First-principles data

CdAs2O6 (space group P-31m), +0.75% uniaxial strain along [0001] by PBEsol => lowest q = 0 optical phonon frequency ν_opt (minus sign if imaginary) 129.8 cm^-1, orientation-averaged phonon thermal conductivity at 300 K 10.03 W/(m K), in-plane (⊥ c) lattice thermal conductivity at 300 K 12.40 W/(m K), c-axis lattice thermal conductivity at 300 K 5.268 W/(m K), isotropic average of the lattice thermal conductivity tensor at 300 K in the absence of isotopic disorder 10.16 W/(m K)
CsV3O6(SeO3)(TeO3) (space group P63) by PBEsol => atomic volume 14.2 Å^3/atom
Cs6Fe4O9 (space group P1, No. 1) by r2SCAN+rVV10 => mass density 5.00 g/cm3, E_compound − E_competing phases -1 meV/atom, atomization energy per atom 4.38 eV per atom
GaN by r2SCAN+rVV10 => mass density 6.15 g/cm3, E_compound − E_competing phases -690 meV/atom, atomization energy per atom 4.63 eV per atom [expt.: density = 6.1 g/cm³ (wurtzite, 300 K), cohesive energy = 4.53 eV per atom (wurtzite)]
UGa3 (space group Pm-3m, No. 221) by r2SCAN => mass density 9.63 g/cm3, E_compound − E_competing phases -65 meV/atom, atomization energy per atom 3.89 eV per atom, total DOS at the Fermi energy 0.41 per eV per atom [expt.: density = 9.686 g/cm³ (Cu3Au type, X-ray density)]
Cd(NH3)I2 (space group Cm, No. 8) by optB86b-vdW => mass density 4.40 g/cm3, E_compound − E_competing phases -12 meV/atom
CsPbSb (space group Imm2, No. 44) by r2SCAN => atomic volume 43.3 Å^3/atom
KLiBi2O6 (space group R32) by PBEsol+D3 => atomic volume 13.9 Å^3/atom
CeRh6Si4 (space group P-6m2, No. 187) by r2SCAN (remark: the magnetic order is undecided) => largest local moment 0.30 μ_B, saturation magnetization 0.00 T, absolute spin polarisation at the Fermi level 0.0 %, energy change from FM to the most stable non-FM ordering -1 meV per magnetic atom
beta-B2O3 by G0W0 from r2SCAN (without spin-orbit coupling, for such light atoms) => calculated smallest direct gap from G0W0 with spin-orbit coupling 12.36 eV, calculated G₀W₀+SOC gap difference E_g(direct) − E_g(fundamental) 0.27 eV
zinc blende SnGe by PET-OMAD-S (machine-learned potential) => VRH shear modulus G 24.98 GPa, Young's modulus (Voigt–Reuss–Hill average) 64.08 GPa, frequency of the highest optical mode at Γ in the computed cell 226.7 cm^-1, enthalpy of mixing ΔH_mix with respect to pure Fd-3m germanium and Fd-3m tin 33.60 meV/atom, Poisson's ratio (Hill) 0.283, longitudinal acoustic velocity (polycrystalline average) 3.847 km s⁻¹
Na2AuH6 (space group Fm-3m, No. 225) by r2SCAN => mass density 4.37 g/cm3, E_compound − E_competing phases 138 meV/atom, atomization energy per atom 2.21 eV per atom, total DOS at the Fermi energy 0.13 per eV per atom
Li4CuTeO6 (space group C2/m) by r2SCAN => largest local moment 0.65 μ_B, saturation magnetization 0.00 T, energy change from FM to the most stable non-FM ordering -20 meV per magnetic atom
Ba2NiNbO6 (space group Fm-3m, No. 225) by r2SCAN+U (remark: the magnetic order is undecided) => largest local moment 1.38 μ_B, saturation magnetization 0.09 T, absolute spin polarisation at the Fermi level 100 %, energy change from FM to the most stable non-FM ordering 0.0 meV per magnetic atom
NbRu2 (space group I4/mmm, No. 139) by PBEsol => product of resistivity and electron mean free path, averaged over directions 8.281 10⁻¹⁶ Ω m², in-plane ρλ product 6.755 10⁻¹⁶ Ω m², bulk resistivity × MFP, c direction 15.11 10⁻¹⁶ Ω m², Poisson's ratio (Hill) 0.372, longitudinal acoustic velocity (polycrystalline average) 5.768 km s⁻¹, transverse acoustic velocity v_T in polycrystalline form 2.605 km s⁻¹
PbZn3Se2Te2 (space group Cm, No. 8), under biaxial strain of +2.4% in the (010) plane by PBE+D3 => strain energy per atom 6.038 meV/atom, average in-plane stress (tensile positive) 1.367 GPa
RaAu2 (space group P6/mmm, No. 191) by PBEsol => Allen–Dynes logarithmic average frequency 6.0 meV, electron–phonon coupling constant times mean square phonon energy 13 meV²
Ba3SnN (space group P63/mmc) by r2SCAN => atomic volume 34.6 Å^3/atom
MgZnMn3O8 (space group P6_3mc, No. 186) by PBE+U => maximum site-projected spin moment 3.140 μ_B
Cu3Zr5Te12 (space group P-3m1, No. 164) by r2SCAN => atomic volume 30.0 Å^3/atom
WGeTi (space group I4mm, No. 107) by SevenNet-l3i5 (machine-learned potential) => atomic volume 15.6 Å^3/atom
SnNbS2 (space group P6_3/mmc, No. 194) by r2SCAN+rVV10 => magnetic moment 0.00 μ_B/atom
LuCuTe2 (space group R3m) by Boltzmann transport with scattering in proportion to the density of states (r2SCAN's bands fitted to HSE06's, with spin-orbit coupling) => S (n-type, 10²⁰ cm⁻³, 600 K, τ ∝ 1/DOS) -183 μV K⁻¹, Seebeck coefficient at 600 K and a hole concentration of 10²⁰ cm⁻³ (scattering rate proportional to the DOS) 71 μV K⁻¹
Sb (space group Im-3m) by r2SCAN+rVV10 => mass density 7.63 g/cm3, atomization energy per atom 2.48 eV per atom, total DOS at the Fermi energy 0.589 per eV per atom [expt.: Sb (R-3m): density = 6.69 g/cm³ (300 K), cohesive energy = 60.8 kcal/mol]
BaUS3 (space group Pnma, No. 62) by PBE => largest local moment 1.84 μ_B, saturation magnetization 0.17 T, absolute spin polarisation at the Fermi level 100 %, energy change from FM to the most stable non-FM ordering 18 meV per magnetic atom
Ni2Mn5O12 (space group P-1, No. 2) by PBE => E_compound − E_competing phases 25 meV/atom
Ga3AlO6 (space group Cm, No. 8) by LDA => calculated E_g (direct) 2.807 eV [expt.: Al0.5Ga1.5O3 (alloy, monoclinic beta, C2/m): band gap = 5.15 eV (film, XPS energy loss onset)]
cubic PbTiO3 (space group Pm-3m) by PBE => calculated E_g (direct) 1.691 eV
Cd5HgS3Te3 (space group P3m1, No. 156) by Stillinger-Weber (force field) => lowest q = 0 optical phonon frequency ν_opt (minus sign if imaginary) 28.36 cm^-1
SrBi2O6 (space group P-31m, No. 162) by PBEsol (remark: without LO-TO splitting) => highest phonon wavenumber at q = 0 (without LO–TO splitting) 559 cm^-1
LiPdH3 (space group Pm-3m) by r2SCAN => mass density 4.59 g/cm3, E_compound − E_competing phases 11 meV/atom, atomization energy per atom 2.84 eV per atom, total DOS at the Fermi energy 0.11 per eV per atom
LuHBr (space group R-3m, No. 166) by PBE => mass density 6.71 g/cm3, E_compound − E_competing phases -17 meV/atom, atomization energy per atom 3.78 eV per atom, total DOS at the Fermi energy 0.14 per eV per atom